First-principles data

Ba$_{2}$CuO$_{3}$ in Immm (+1.2% biaxial strain parallel to (001)) was studied in SCAN, where its atomic volume equals 17.2 Å3/atom.
Experimentally, La2TeO6 (P212121) has a band gap of 4.3 eV (powder, diffuse reflectance). Within HSE, lanthanum orthotellurate in P2$_{1}$2$_{1}$2$_{1}$ is found to have a theoretical band-gap energy of 5.01 eV.
Within r2SCANh, MnSO4 in Cmcm (remark: in its own antiferromagnetic order) is found to have a net magnetic moment μ of 0.00 μ_B/atom.
Within r²SCAN, CrPd$_{2}$Pt in I$\bar{4}$m2 is found to have an atomic volume of 14.7 Å3/atom.
Within r²SCAN, Y2Mg3Ga2 in C2/m is found to have an optical absorption per unit volume of a small spherical particle in water between 400 and 700 nm of 20 μm²/μm³ and an optical absorption per unit volume of a small spherical particle in water between 700 and 1350 nm of 6.4 μm²/μm³.
Within HSE, a sheet of PtS2 is found to have an EA of 4.37 eV.
NiZn$_{2}$Al in Pmmn was studied in r²SCAN, where its plasma energy equals 6.25 eV, its Fermi velocity v$_{F}$ (rms) equals 8.14 ×10⁵ m/s, its resistivity–mean free path product (ρλ) equals 11.1 ×10⁻¹⁶ Ω m², its ħω_p,min equals 5.17 eV, its max. plasma freq. equals 7.23 eV and its resistivity–mean free path product along the best axis equals 8.96 ×10⁻¹⁶ Ω m².
The point defect In$_{Cd}$ in HgCdSeS in R3m (growth conditions giving the lowest defect formation energy) was studied in r2SCAN+rVV10 with HSE06 band edges, where its defect formation energy of the +1 charge state for E$_{F}$ at the valence band edge equals -0.58 eV and its defect formation energy of the 0 charge state for E$_{F}$ at the valence band edge equals 0.11 eV.
Within r²SCAN, the Co$_{6}$NiCuB$_{4}$ (001) surface in Pm is found to have a surface energy per unit area of 2.73 J/m^2.
Within r2SCAN+U, VOF in P21/c is found to have an atomic volume of 10.9 Å3/atom.
CoNi$_{2}$ in P2$_{1}$/m was studied in r²SCAN, where its atomic volume equals 10.6 Å3/atom.
GaAl3P4 in P-43m was studied in r²SCAN, where its heat capacity per unit mass at constant volume and 298 K equals 0.604 J/(g K).
A substitutionally disordered alloy of Ca$_{0.5}$Sr$_{1.5}$N in R$\bar{3}$m was studied in r2SCAN+rVV10, where its atomic volume equals 27.9 Å3/atom.
Within r2SCAN shifted to the HSE06 gap, Na$_{2}$InGaF$_{6}$ in R3 is found to have a n$_{o}$(589 nm) of 1.62 and an index of refraction for c-polarized light (589 nm) of 1.64.
MnHgS$_{2}$ in Pmc2$_{1}$ was studied in r2SCAN+rVV10 (remark: not the ground state), where its net magnetic moment μ equals 1.25 μ_B/atom.
Within HSE, Ag$_{8}$Be$_{4}$Sn$_{2}$TaMoTe$_{16}$ in P1 is found to have a theoretical band-gap energy of 0.59 eV.
TlBaSrYCu$_{2}$O$_{7}$ in Pm was studied in HSE, where its theoretical minimum vertical gap between the valence and conduction bands equals 2.82 eV and its bandgap calculated with spin–orbit coupling (SOC) equals 2.24 eV.
VNi$_{14}$Ga in P4/mmm was studied in r²SCAN, where its plasma energy equals 3.07 eV, its Fermi velocity v$_{F}$ (rms) equals 1.92 ×10⁵ m/s, its resistivity–mean free path product (ρλ) equals 13.8 ×10⁻¹⁶ Ω m², its ħω_p,min equals 2.62 eV, its max. plasma freq. equals 3.28 eV and its resistivity–mean free path product along the best axis equals 12.9 ×10⁻¹⁶ Ω m².
Within r2SCAN on a learned potential's paths, migration of the Ag vacancy in silver metasilicate in P2$_{1}$2$_{1}$2$_{1}$ (ion charge: 1, path: the easiest) is found to have a migration barrier of 0.33 eV.
Within rev-vdW-DF2, Sn$_{2}$GeS$_{6}$ in P$\bar{3}$m1 is found to have an E$_{f}$ of -0.43 eV atom⁻¹.
Ta$_{3}$PtN in Pm$\bar{3}$m was studied in GGA-PBEsol, where its ν$_{VRH}$ equals 0.336, its isotropic aggregate V$_{P}$ equals 4.937 km s⁻¹, its transverse acoustic velocity v$_{T}$ in polycrystalline form equals 2.455 km s⁻¹ and its θ$_{D}$ from elastic constants equals 335.8 K.
Within r2SCAN+rVV10, RbEuSiS$_{4}$ in P2$_{1}$2$_{1}$2$_{1}$ (at T = 600 K) is found to have a median mean free path of heat carriers of 9.3 nm, a median velocity of the phonons responsible for heat conduction of 1.8 km s⁻¹ and a τ$_{median}$ of heat-conducting phonons of 4.4 ps.
Within r²SCAN, the Rb$_{2}$Co$_{3}$S$_{4}$ (110) surface in Ibam (outermost layer half a plane of Co, subsurface 2 S and Rb) is found to have a surface energy per unit area of 0.65 J/m^2.
The point defect O$_{F}$ in NaLi$_{2}$MoF$_{6}$ in R$\bar{3}$ (substitution level 1/24) was studied in GGA-PBEsol (remark: doubtful), where its theoretical widest band gap in the vicinity of the Fermi level equals 0.602 eV.
Mg3N2 in P-3m1 (-3% biaxial strain in the (11-20) plane) was studied in GGA-PBEsol, where its atomic volume equals 11.1 Å3/atom.
SrMnIrO6 in P312 was studied in r2SCAN+U shifted to the HSE06 gap, where its static refractive index n(0) equals 2.41, its high-frequency relative permittivity equals 5.83, its index of refraction at 589 nm equals 2.80, its long-wavelength birefringence equals 0.228, its refractive-index anisotropy at 589 nm equals 0.075 and its direct absorption edge (α = 1 μm⁻¹) equals 2.07 eV.
Zn vacancy in ZnGaAsS in R3m was studied in r2SCAN with HSE06 band edges (remark: further charges may be stable), where its no. of unpaired e⁻ (charge -1) equals 1 and its no. of unpaired e⁻ (charge -2) equals 0.00.
Within r2SCAN+rVV10, Cu$_{6}$Sn$_{5}$(100) on top of Os(0001) is found to have a work of separation W$_{sep}$ of 3.27 J/m^2, a closest atomic contact across the interface of 2.53 Å and a work function of the film minus that of the substrate of -0.886 eV.
CaNi$_{2}$As$_{2}$ in I4/mmm was studied in r²SCAN, where its room-temperature resistivity equals 25.0 μΩ cm.
Electrons in Ag2ZrTe3 in C2/m was studied in HSE06 + spin-orbit coupling, where its 300 K Seebeck coefficient when doped to 1e+18 carriers per cubic centimeter equals -583 μV K⁻¹, its 300 K Seebeck coefficient when doped to 1e+19 carriers per cubic centimeter equals -385 μV K⁻¹, its 300 K Seebeck coefficient when doped to 1e+20 carriers per cubic centimeter equals -187 μV K⁻¹ and its 300 K Seebeck coefficient when doped to 1e+21 carriers per cubic centimeter equals -16 μV K⁻¹.
Within r2SCAN+rVV10, NaBiMgBr$_{6}$ in P$\bar{3}$1c is found to have a convex hull distance ΔE$_{hull}$ of 12 meV atom⁻¹, an atomization energy per atom of 2.92 eV atom⁻¹, a density of 4.47 g cm⁻³ and a formation energy E$_{f}$ calculated with spin–orbit coupling (SOC) of -1.280 eV atom⁻¹.
TiCuSi2 in P4/nmm was studied in PET-OMat-S (machine-learned potential), where its K$_{0}$ equals 129 GPa.